ZnFeKAs₂ in I4̄m2, tetragonal was studied in DFT (r2SCAN), where its heat of formation equals -0.43 eV per atom.

Within HSE06+D3, Ga₃Cu₃Te₂I₈ in C222, orthorhombic is found to have a heat of formation of -0.44 eV per atom.

Within DFT (r2SCAN), WTa₃C₄ in R3̄m, rhombohedral (remark: doubtful: it includes the strain energy of another functional's geometry) is found to have a heat of formation of -0.47 eV per atom.

PbSe in R3m, rhombohedral was studied in DFT (PBE), where its heat of formation equals -0.47 eV per atom. As measured, PbSe (Fm-3m) has a formation enthalpy of -24.6 kcal/mol (298 K).

NiCuRbF₆ in Imma, orthorhombic was studied in DFT (r2SCAN), where its heat of formation equals -2.26 eV per atom.

Within r²SCAN+rVV10, BiAcBr₆ in P6̄, hexagonal is found to have a heat of formation of -1.56 eV per atom.

Within DFT (r2SCAN), Bi3S4 in P21/m is found to have a heat of formation of -0.29 eV per atom.

Within hybrid DFT (HSE06), LiAsSe₂ in Cc, monoclinic is found to have a heat of formation of -0.61 eV per atom.

Na₂CsSb in Fm3̄m, cubic was studied in r²SCAN+rVV10, where its heat of formation equals -0.53 eV per atom.

ZrPbI₆ in R3, rhombohedral was studied in rev-vdW-DF2, where its heat of formation equals -0.81 eV per atom.

Within PET-OMat-S (machine-learned potential), TaMoCN in P3m1, trigonal is found to have a heat of formation of -0.47 eV per atom.

C14 YMg2 in P63/mmc was studied in DFT (r2SCAN), where its heat of formation equals -0.11 eV per atom. In the lab, it shows a formation enthalpy of -42.61 kJ/mol, or -0.1472 eV/atom (calorimetry).

Within DFT (PBE), LaYH2O4 in P-1 (2 + 2 superlattice) is found to have a heat of formation of -2.59 eV per atom.

GaAl₃P₄ in P4̄3m, cubic was studied in PET-OMat-S (machine-learned potential), where its heat of formation equals -0.58 eV per atom.

Within DFT (r2SCAN), NaRhO2 in P63mc is found to have a heat of formation of -1.31 eV per atom.

Within DFT (r2SCAN), Al₂Ti in I4/mmm, tetragonal is found to have a heat of formation of -0.29 eV per atom.

Within DFT (r2SCAN), Pd₂Mn in Pnma, orthorhombic is found to have a heat of formation of -0.41 eV per atom.

Within HSE06+D3, HgSeSO₇ in Pc, monoclinic is found to have a heat of formation of -0.79 eV per atom.

TiSiC₂ in P4̄m2, tetragonal was studied in DFT (PBEsol), where its heat of formation equals -0.04 eV per atom.

Within DFT (PBEsol), ZnNiLi in Imm2, orthorhombic is found to have a heat of formation of -0.14 eV per atom.

Within r²SCAN+rVV10, Al₃CrO₈H₄ in Pm, monoclinic is found to have a heat of formation of -2.38 eV per atom.

Mn₂BC₂ in I4/mmm, tetragonal was studied in DFT (r2SCAN), where its heat of formation equals 0.18 eV per atom.

Rb2ScAlF8 in I4/mmm was studied in r²SCAN+rVV10, where its heat of formation equals -3.79 eV per atom.

Ir₄GeSi₃ in Pm, monoclinic was studied in DFT (r2SCAN), where its heat of formation equals -0.62 eV per atom.

FeCoO₂ in I4₁/amd, tetragonal was studied in r²SCAN+U, where its heat of formation equals -1.32 eV per atom.

Within DFT (r2SCAN), NpCa₂N₂ in P6₃/mmc, hexagonal is found to have a heat of formation of -1.18 eV per atom.

As2TeI in R-3m was studied in rev-vdW-DF2, where its heat of formation equals -0.06 eV per atom.

Within PET-OMAD-S (machine-learned potential), BeZnS2 in P3m1 is found to have a heat of formation of -0.92 eV per atom.

Within r²SCAN+rVV10, NbTaS₄ in P6̄m2, hexagonal is found to have a heat of formation of -1.22 eV per atom.

Within r²SCAN+rVV10, LiPb2O2Br in Cm is found to have a heat of formation of -1.43 eV per atom.

Within hybrid DFT (HSE06), NaO3 in Imm2 is found to have a heat of formation of -0.51 eV per atom.

MoAlO₄ in C2/m, monoclinic was studied in r²SCAN+U, where its heat of formation equals -2.54 eV per atom.